Computed values

Formula & Symmetry & System & experiment & Functional & Remark & Refractive index & Birefringence \\
\hline
CaNb2O6 & Pbcn & - & refractive index 2.1 (along b, immersion in S-Se melts) & PBE+D3 & of the electrons alone, at long wavelengths & 2.17 & 0.138 \\
rock-salt LiBr & - & on the r2SCAN+rVV10 structure & refractive index 1.784 (cubic, at 589 nm) & DFT-r2SCAN & of the electrons alone, at long wavelengths & 1.80 & 0.000 \\
perovskite CrScO$_{3}$ & - & - & - & HSE06, on the structure from r²SCAN+U, of the electrons alone, at long wavelengths & - & 2.206 & 0.062 \\
kyawthuite (BiSbO$_{4}$) & - & - & - & revPBE & of the electrons alone, at long wavelengths & 2.35 & 0.184 \\